Crystal & Space group & Case & Functional & Remark & Result & experimental value \\
\hline
6H-zinc selenide & #186 & - & r²SCAN & - & mean Bader charge (Zn) 0.83 e; mean Bader charge (Se) -0.83 e & - \\
SrSnS$_2$(100) slab & #31 & 10.4-Å-thick slab & WC & doubtful & surface ionization energy 3.6 eV & - \\
Hf$_3$Zr$_2$In & #65 & - & r²SCAN & - & colour CIELAB (L*) 78; colour CIELAB (a*) 3; colour CIELAB (b*) 0.00; colour CIELAB (C*) 3 & - \\
Ca$_2$MnTa$_2$O$_8$ & #15 & - & r2SCAN+U & - & bulk modulus 118 GPa & - \\
Ag2Pd(SO4)2 & P-1 & (010) surface, ending in O over AgSO, from the bulk band edges & HSE06 & - & surface ionization energy 8.2 eV & - \\
MgZn$_3$O$_4$ & #160 & - & HSE06 & - & computed least direct gap 2.81 eV & MgZn3O4 (alloy, P63mc): band gap 3.83 eV (film, optical absorption) \\
Sr12As6N & R-3 & - & r2SCAN+rVV10 & - & electrons outside the atoms per formula unit 0.35 & - \\
Li$_2$PtIn & #216 & - & GGA-PBEsol & - & density of states within about 0.2 eV of the Fermi level 0.353 states/eV per atom; mean Fermi velocity 8.788 10⁵ m/s; shear modulus (Hill average) 24.43 GPa; Young's modulus (Hill average) 66.71 GPa; elastic constant C11 93.28 GPa; elastic constant C12 77.00 GPa & - \\
Sr$_3$Tl$_5$ & #63 & - & r²SCAN & - & elastic constant (C44) 2.1 GPa; elastic constant (C55) 21.6 GPa; elastic constant (C66) 13.3 GPa & - \\
ZnBe$_2$Se$_3$ & #9 & mobile holes (h⁺) & HSE06 + spin-orbit coupling & - & highest power factor over relaxation time (with a coefficient of at least 100 microvolt per K, 600 K) 24 ×10¹⁰ W/(m K² s) & - \\
Fe$_6$ZnInN$_2$ & #166 & - & r²SCAN & - & magnetisation 0.032 T; spin polarisation at Fermi level -19 % & - \\
Al$_2$Sn(BO$_3$)$_2$F$_2$ & #141 & S incorporated on the F sublattice (SF) & r2SCAN with HSE06 band edges & - & zero phonon line (electron capture at charge 0) 2.99 eV; relaxation energy (electron capture at charge 0) 1.03 eV; mean phonon energy (electron capture at charge 0) 68 meV; lower bound on the Huang Rhys factor (electron capture at charge 0) 15.3; classical barrier to nonradiative capture (electron capture at charge 0) 0.93 eV; emission peak if radiative (electron capture at charge 0) 1.96 eV & - \\
Heusler Co$_2$FeGa & - & - & r²SCAN & - & vibrational free energy (50 K) 40 meV/atom; vibrational free energy (100 K) 39 meV/atom; vibrational free energy (200 K) 27 meV/atom; vibrational free energy (298 K) 4 meV/atom; vibrational free energy (600 K) -105 meV/atom; vibrational free energy (1000 K) -309 meV/atom & - \\
ludwigite-type Ni$_2$FeO$_2$(BO$_3$) & - & (201) face, top layer a half-occupied layer of Ni, then 5 O & r2SCAN+U & - & outer atoms move out from slab middle (Ni) -0.35 Å & - \\
YRh$_5$/diamond (100) & - & - & r2SCAN with HSE06 band edges & this method failed its lab check & electron barrier 4.18 eV; hole barrier 1.11 eV & - \\
Y$_5$Ir$_3$ & #193 & - & r²SCAN & - & width of hyperbolic range 0.00 eV; mean interband ε2 from 800 to 2500 nm 44 & - \\